With r2SCAN+rVV10, we obtain for MgBeSn2As4(101) [I-4, tetragonal] (a half-occupied layer of Mg termination above As) a mean surface energy of 1.00 J/m² and a mean tensile surface stress averaged over directions of 1.3 N/m.
With r²SCAN, we obtain for V_O^× in CrVO4-type TlPO4 (8f site at (0, 0.26, 0.07), O-rich conditions) a unrelaxed formation energy of 4.06 eV and a change of net moment of 0.0 μB.
With HSE, we obtain for Pt3Au [Cmmm] (remark: doubtful: it includes the strain energy of another functional's geometry) a formation energy of 0.02 eV per atom.
Calculations on a Ni(001) coating on B2O3(01−11) (trigonal boria structure) with r2SCAN+rVV10 (remark: this method failed a lab check: a work of adhesion's change between two substrates) yield a work of separation of 0.61 J/m², a work of adhesion (at most twice the metal's surface energy) of 0.61 J/m² and a contact angle of 142 degrees.
With HSE06 + SOC, we obtain for holes in Na3VOS3 [Cmc21, orthorhombic] a Seebeck coefficient at 600 K (doping 1e+18 per cm³) of 721 μV/K, a Seebeck coefficient at 600 K (doping 1e+19 per cm³) of 522 μV/K, a Seebeck coefficient at 600 K (doping 1e+20 per cm³) of 326 μV/K and a Seebeck coefficient at 600 K (doping 1e+21 per cm³) of 140 μV/K.
With r²SCAN, we obtain for ZrTiSn [P4/nmm, tetragonal] a reflectance (450 nm) of 53 %, a reflectance (550 nm) of 51 %, a reflectance (633 nm) of 52 % and a reflectance (650 nm) of 51 %.
With r²SCAN, we obtain for CuAgIn2Se2Te2 [P1] a volume of 29.1 Å³ per atom.
Calculations on ZnCrTiS4 [Imma, orthorhombic] with r²SCAN yield an elastic constant (C11) of 147 GPa, an elastic constant (C12) of 51.6 GPa, an elastic constant (C13) of 64.3 GPa, an elastic constant (C22) of 160 GPa, an elastic constant (C23) of 72.5 GPa and an elastic constant (C33) of 130 GPa.
Calculations on Ni_As in Ag3AsS4 [Pmn21, orthorhombic] with r2SCAN with HSE06 band edges yield a transition level above valence band (+1/0) of 0.49 eV, a transition level below conduction band (+1/0) of 1.07 eV, a transition level above valence band (0/-1) of 0.93 eV, a transition level below conduction band (0/-1) of 0.64 eV, a transition level above valence band (-1/-2) of 1.37 eV and a transition level below conduction band (-1/-2) of 0.20 eV.
With r²SCAN, we obtain for Ag2CuAl [P4mm, tetragonal] a nearest neighbours (Cu–Al) of 2.50 Å, a nearest neighbours (Ag–Cu) of 2.70 Å and a nearest neighbours (Ag–Al) of 2.75 Å.
With r²SCAN, we obtain for BaCoRhAs2 [I-4m2] a quadrupole coupling size (As) of 3.15 MHz and a highest NQR line (As) of 1.58 MHz.
With r²SCAN, we obtain for Nb4VNi4P4 [I4/m, tetragonal] an interband ε2 (0.5 eV) of 60, an interband ε2 (0.75 eV) of 50, an interband ε2 (1 eV) of 44, an interband ε2 (1.25 eV) of 33, an interband ε2 (1.5 eV) of 28 and an interband ε2 (2 eV) of 21.
With r²SCAN, we obtain for FeRhNi2 [I4/mmm] a magnetic moment of 1.38 μB per atom.
Calculations on Ir2WTe6 [P-1] with r2SCAN+rVV10 yield a formation energy of -0.23 eV per atom.
With r²SCAN, we obtain for Sc2TeS2 [Immm, orthorhombic] a volume of 25.2 Å³ per atom.
With r²SCAN, we obtain for BaNiSi [Cmce, orthorhombic] an elastic constant (C11) of 72.8 GPa, an elastic constant (C12) of 28.8 GPa, an elastic constant (C13) of 28.2 GPa, an elastic constant (C22) of 124 GPa, an elastic constant (C23) of 67.9 GPa and an elastic constant (C33) of 122 GPa.
Calculations on PdPt3Se8 [R-3m, rhombohedral] with HSE06 + SOC yield a undoped conductivity over relaxation time (a, 300 K) of 0.75 ×10¹⁸ per Ω m s, a undoped conductivity over relaxation time (a, 600 K) of 3.3 ×10¹⁸ per Ω m s, a undoped conductivity over relaxation time (a, 900 K) of 6.9 ×10¹⁸ per Ω m s, a undoped conductivity over relaxation time (c, 300 K) of 1.2 ×10¹⁸ per Ω m s, a undoped conductivity over relaxation time (c, 600 K) of 4.5 ×10¹⁸ per Ω m s and a undoped conductivity over relaxation time (c, 900 K) of 8.3 ×10¹⁸ per Ω m s.
With DFT-LDA, we obtain for C2H3N [P21/c, monoclinic] a lowest optical phonon at the zone centre (negative if imaginary) of 92.25 cm⁻¹.
Calculations on Sc4YAlN6 [Amm2, orthorhombic] with GGA-PBEsol yield a lowest optical phonon at the zone centre (negative if imaginary) of -154.1 cm⁻¹.
Calculations on Bi2SnS4 [C2/m] with r2SCAN+rVV10 yield an electrons per atom (filled shells, Bi 6s) of 2.0, a band centre from the valence band top (filled shells, Bi 6s) of -10.75 eV, an electrons per atom (filled shells, Bi 6p) of 2.2, an electrons per atom (filled shells, Sn 5s) of 1.9, a band centre from the valence band top (filled shells, Sn 5s) of -5.35 eV and an electrons per atom (filled shells, Sn 5p) of 1.6.
Calculations on N_O in inverse spinel MgGa2O4 [P4122, tetragonal] (8d site (0.26, 0.49, 0.99)) with r2SCAN with HSE06 band edges yield a unpaired electrons (charge +1) of 2, a unpaired electrons (charge 0) of 1 and a unpaired electrons (charge -1) of 0.00.
As measured, CrPt3 (Pm-3m) has an ordered moment of 2.88 μB (for Cr, polarized neutron diffraction) and an ordered moment of 0.27 μB (Cu3Au type, for Pt, ordered state). Calculations on L12 CrPt3 with r2SCAN+D3 yield a spin moment of Cr of 3.04 μB and a spin moment of Pt of 0.06 μB.
Calculations on VTc2O8 [C2/m] with r2SCAN+rVV10 yield a nearest neighbours (Tc–O) of 1.70 Å and a nearest neighbours (V–O) of 1.94 Å.
Calculations on Sn(SCN)F [Pnma, orthorhombic] with r2SCAN+rVV10 shifted to the HSE06 gap yield a refractive index at long wavelengths of 2.06, an electronic permittivity of 4.26, a refractive index at 589 nm of 2.16, a birefringence at long wavelengths of 0.308, a birefringence at 589 nm of 0.356 and a Abbe number of 15.
Calculations on AcAgOS [P4/nmm] with r²SCAN yield a hole mass (in the ab plane) of 0.72 m_e and a hole mass (along c) of 1.8 m_e.
With r2SCAN+U, we obtain for CaCuPu2O8 [Cmmm] a formation energy of -2.40 eV per atom.
Calculations on Ra2PCl [R-3m] with HSE yield a calculated least direct gap of 1.89 eV, a calculated band gap with spin-orbit coupling of 1.75 eV and a calculated least direct gap with spin-orbit coupling of 1.75 eV.
With r2SCAN+rVV10, we obtain for K2PrErSe4 [P2/m, monoclinic] a volume of 29.4 Å³ per atom.
With r2SCAN shifted to the HSE06 gap, we obtain for CuAsF6 [P-31c] a refractive index at 589 nm (across c) of 1.98 and a refractive index at 589 nm (along c) of 2.31.
Calculations on Ag3MgCl8 [C2/m, monoclinic] with HSE yield a sizes of the largest moments within atomic spheres (Ag) of 0.42 μB and a sizes of the largest moments within atomic spheres (Cl) of 0.25 μB.
With r²SCAN, we obtain for the (116) surface of Ni2Pd [I41/amd] a work function of 4.72 eV.
Calculations on ZrTiCo4 [F-43m] with r²SCAN yield an elastic constant (C11) of 246 GPa, an elastic constant (C12) of 132 GPa and an elastic constant (C44) of 91.1 GPa.